Task: estimate the MACE-MPA-0 (machine-learned potential) result for GaAlNP in Pmc21, No. 26.
Answer: Θ_D (elastic) 452.9 K

Task: estimate the PBEsol result for LaAlO3 in Imma, No. 74 (on the lattice of LaVO3).
Answer: Θ_D (elastic) 556.4 K

Task: estimate the r2SCAN result for LaYO3 in Imma.
Answer: Θ_D (elastic) 425.8 K

Q: What does GFN1-xTB (tight binding) give for InGaAlAs3 in Cc, No. 9?
A: The Θ_D (elastic) is 241.0 K.

Q: What does PET-OMat-S (machine-learned potential) give for KRbLi2Te2 in P4mm, No. 99?
A: The Θ_D (elastic) is 186.0 K.

Task: estimate the rVV10 result for Ti2HgCl4 in C2/m, No. 12.
Answer: Θ_D (elastic) 178.6 K

Task: estimate the AM05 result for Hf2NbBi in P4/mmm, No. 123.
Answer: Θ_D (elastic) 263.1 K

Task: estimate the r2SCAN result for Mg3NbO4 in Cmmm, No. 65.
Answer: Θ_D (elastic) 758.4 K

Q: What does MACE-MPA-0 (machine-learned potential) give for SrMg4O5 in C2/m?
A: The Θ_D (elastic) is 609.2 K.

Q: What does r2SCAN give for B2 TiCo in Pm-3m, No. 221?
A: The Θ_D (elastic) is 506.6 K.
Measurements on it find a Debye temperature of 400 K (from elastic constants, quoted from Siethoff).

Q: What does r2SCAN give for BaSrIr4Ge4 in Cmmm, No. 65?
A: The Θ_D (elastic) is 285.6 K.

Q: What does r2SCAN give for TiCuAl2 in P4/mmm, No. 123 (on the lattice of TiPtAl2)?
A: The Θ_D (elastic) is 512.6 K.

Q: What does PBEsol give for YTlSe2 in P63/mmc, No. 194?
A: The Θ_D (elastic) is 207.5 K.

Q: What does LDA give for Cs2SnCl2I2 in I4/mmm, No. 139?
A: The Θ_D (elastic) is 120.9 K.

Task: estimate the PBEsol result for In3GaN3Sb in Pmm2, No. 25.
Answer: Θ_D (elastic) 293.9 K

Task: estimate the PET-OMat-S (machine-learned potential) result for LaY4 in I4/m, No. 87.
Answer: Θ_D (elastic) 184.7 K

Task: estimate the HSE06 result for Al2Se3S2 in Cm, No. 8.
Answer: Θ_D (elastic) 271.3 K

Task: estimate the Stillinger-Weber (force field) result for Hg4STe3 in Cm.
Answer: Θ_D (elastic) 147.0 K

Task: estimate the PBEsol result for WNb5 in C2/m, No. 12.
Answer: Θ_D (elastic) 246.2 K

Q: What does PBEsol give for CaSe2 in C2/c, No. 15?
A: The Θ_D (elastic) is 250.0 K.

Task: estimate the PBEsol result for Ba3Ga2O6 in I4/mmm.
Answer: Θ_D (elastic) 367.1 K

Q: What does PBEsol give for Ca3S2Se in P-3m1, No. 164?
A: The Θ_D (elastic) is 409.2 K.

Task: estimate the PBEsol result for Zn5STe4 in I-4, No. 82.
Answer: Θ_D (elastic) 242.2 K

Task: estimate the HSEsol result for CaCu2SiO4 in I-42m, No. 121.
Answer: Θ_D (elastic) 376.4 K

Task: estimate the r2SCAN result for Rb2GeH5F in I4mm.
Answer: Θ_D (elastic) 228.2 K

Task: estimate the HSE06 result for Ti2WAl5 in Pmm2, No. 25.
Answer: Θ_D (elastic) 495.3 K

Task: estimate the r2SCAN result for Na4CdAs2 in R-3m, No. 166.
Answer: Θ_D (elastic) 217.2 K

Task: estimate the PBEsol result for Cs2La2TeSe3 in P3m1, No. 156.
Answer: Θ_D (elastic) 183.1 K

Task: estimate the PBEsol result for HfTiSi in Ima2, No. 46.
Answer: Θ_D (elastic) 448.3 K

Task: estimate the LDA result for PtAuPb2 in P-3m1.
Answer: Θ_D (elastic) 152.2 K

Q: What does SG4 give for CuGa3P2Se2 in P-4m2, No. 115?
A: The Θ_D (elastic) is 335.8 K.